Simulation summary

Calculations on a Znᵢ center in thortveitite-type Zn₂P₂O₇ (in the growth regime where the defect forms most readily) with r²SCAN with HSE06 band edges (remark: further charges may be stable) yield a defect formation energy at the valence band maximum (q = +2) of -4.40 eV and a defect formation energy at the valence band maximum (q = 0) of 4.25 eV.
With DFT-r2SCAN, we obtain for Mg4Ni2GaAl (P-6m2) an electric field gradient Vzz at Ga of 12.4 ×10²¹ V/m², an EFG asymmetry (Ga) of 0.00, a magnitude of the Ga quadrupole coupling constant of 51.3 MHz, a highest ν_NQR(Ga) of 25.6 MHz, an electric field gradient Vzz at Al of 4.41 ×10²¹ V/m² and an EFG asymmetry (Al) of 0.00.
With DFT-r2SCAN, we obtain for Sc5Au2Si2 (Cmce) a resistivity × MFP, worst axis of 58.7 ×10⁻¹⁶ Ω m².
With DFT-r2SCAN, we obtain for Na3LiMo2O8·6H2O (R3c) a bulk-to-shear modulus ratio of 1.98, a longitudinal sound velocity vL of 4.58 km/s, a sound velocity vT (shear mode) of 2.52 km/s, an average sound velocity of 2.80 km/s, a θD of 382 K and a theoretical minimum κL of 1.1 W/mK.
Calculations on La₃FeO₇ (No. 63) with r²SCAN+U yield an average on-site force constant of La of 177 N/m, an average on-site force constant of Fe of 323 N/m and an average on-site force constant of O of 132 N/m.
With r²SCAN+rVV10, we obtain for CsMgZnCl₅ (No. 15) a me* (DOS) of 0.43 m₀, an effective density of states for electrons at T = 300 K of 7.1e+18 cm^-3, an energy difference between the first and second conduction bands of 0.76 eV, a hole eff. mass of 4.6 m₀, a mdh* of 6.6 m₀ and a valence-band effective DOS at 300 K of 4.3e+20 cm^-3.
Calculations on BiSiF7 (P21) with DFT-r2SCAN yield a frequency of the highest phonon mode of 835 cm⁻¹, a highest zone-centre LO frequency of 834 cm⁻¹, a DOS-weighted average phonon frequency ωav of 330 cm⁻¹, a first-moment Debye temperature of 634 K, a largest frequency gap in the phonon band structure of 84 cm⁻¹ and an energy of zero-point lattice vibrations of 61.4 meV per atom.
Calculations on La₂Pt₄Al₃ (No. 64) with isotropic Eliashberg theory in r²SCAN yield a superconducting transition temperature from isotropic Eliashberg theory of 2.0 K.
Calculations on p-type conduction in Yb₄Mg₄Fe₃H₂₂ (No. 215) with HSE06+SOC (remark: The holes are so heavy that they may hop rather than move in bands, which the calculation assumes) yield an absolute Seebeck coefficient S(T = 300 K) at doping level N = 1e+18 cm⁻³ of 962 μV K⁻¹, an absolute Seebeck coefficient S(T = 300 K) at doping level N = 1e+19 cm⁻³ of 763 μV K⁻¹, an absolute Seebeck coefficient S(T = 300 K) at doping level N = 1e+20 cm⁻³ of 565 μV K⁻¹ and an absolute Seebeck coefficient S(T = 300 K) at doping level N = 1e+21 cm⁻³ of 367 μV K⁻¹.
With DFT-r2SCAN, we obtain for MnTiO₄ (No. 65) a shear modulus μ of 125 GPa and an E of 319 GPa.
With DFT-r2SCAN, we obtain for PtAuF₆ (No. 2) a dNN(Pt–F) of 1.91 angstrom and a dNN(Au–F) of 2.10 angstrom.
In experiments on unstrained KNbO3 (P4mm), the volume is 12.98 Å³/atom (diffraction). Calculations on KNbO₃ (No. 221) (uniaxial [001] strain of +1%) with r²SCAN+D3(BJ)-ATM yield a volume per atom of 12.8 Å³ per atom.